Calculated properties

formula  space group  case  experimental value  method  remark  result
MoNa₃O₄  Pmn2₁  -  -  r²SCAN+U  the magnetic order is undecided  net magnetization 0.12 μB/atom
HfSeTe  -  sheet, two layers, parallel, Te over Se  -  LDA  doubtful  electron work function 5.15 eV
Fe₂OsSb₃Ta₃  I4̄m2  -  -  r2SCAN  -  theoretical density 12.31 g/cm³; formation energy ΔE_cp relative to the most competing phases 20 meV atom⁻¹; cohesive energy E_c 5.66 eV per atom
NaNbO₆Rh₂  C2/m  -  -  r2SCAN  -  ε_∞ 5.44; minimum optical phonon frequency at q = 0 -117 cm⁻¹; highest zone-centre phonon wavenumber with the longitudinal-optical (LO) correction 626 cm⁻¹; maximum principal-axis Born charge Z* for Nb 9.43 e; largest principal refractive index 2.64
NiScSn  Pnma  -  -  PBEsol  -  net magnetization 0.00 μB/atom
trimagnesium diantimonide  P4̄m2  -  Mg3Sb2 (P-3m1): volume = 26.18 Å³/atom (diffraction)  r2SCAN  -  mean atomic volume 29.3 Å³ per atom
BCl₂H₄KZn  P2₁/m  -  -  the Bethe-Salpeter equation (on r²SCAN's bands)  -  total oscillator strength of the lowest bright exciton 2.10 per nm³; ΔE_ST 329.0 meV; polarization-maximized oscillator strength of the lowest bright excitonic transition 6.3 per nm³; Bethe-Salpeter binding energy E_b of the first singlet exciton 1.397 eV; energy offset ΔE of the lowest optically bright exciton from the lowest singlet state 0.000 meV
Na2CdZnF6  R3  -  -  r2SCAN  -  theoretical density 4.25 g/cm³; formation energy ΔE_cp relative to the most competing phases 22 meV atom⁻¹; cohesive energy E_c 3.70 eV per atom
Si–CH₂–Si dimer with HO on the left and CN on the right at −1% applied strain  -  -  -  VASP (PBE, initial state)  -  Si 2p XPS shift of the right-hand atom 0.48 eV
LiBF4  P3121  -  -  TASK  -  theoretical TASK band gap indirectness (E_dir − E_g) 0.02 eV
LaNiSn  Pnma  -  -  r2SCAN  -  theoretical density 7.81 g/cm³; formation energy ΔE_cp relative to the most competing phases 3 meV atom⁻¹; cohesive energy E_c 4.60 eV per atom; N(E_F) 0.69 per eV per atom
SSeW  Cm  2D slab, 3-layer-thick film  -  MACE-MPA-0+D3(BJ) (machine-learned potential)  -  cleavage energy 0.52 J/m²
fcc aluminium  -  -  volume = 16.41 Å³/atom (diffraction)  AM05  -  mean atomic volume 16.1 Å³ per atom
CsSnIF2  Cm  -  -  G0W0@r²SCAN (with r²SCAN's spin-orbit coupling added)  -  theoretical direct bandgap E_g,dir (G0W0 with SOC) 5.76 eV; theoretical G0W0+SOC direct–fundamental gap difference 0.22 eV
I₄LuS₄Y₃  Cmm2  -  -  r²SCAN+rVV10  -  theoretical density 4.44 g/cm³; formation energy ΔE_cp relative to the most competing phases 1 meV atom⁻¹; cohesive energy E_c 5.04 eV per atom
Ge₂N₂Sr  P3̄m1  -  -  r2SCAN  -  theoretical density 5.17 g/cm³; cohesive energy E_c 3.95 eV per atom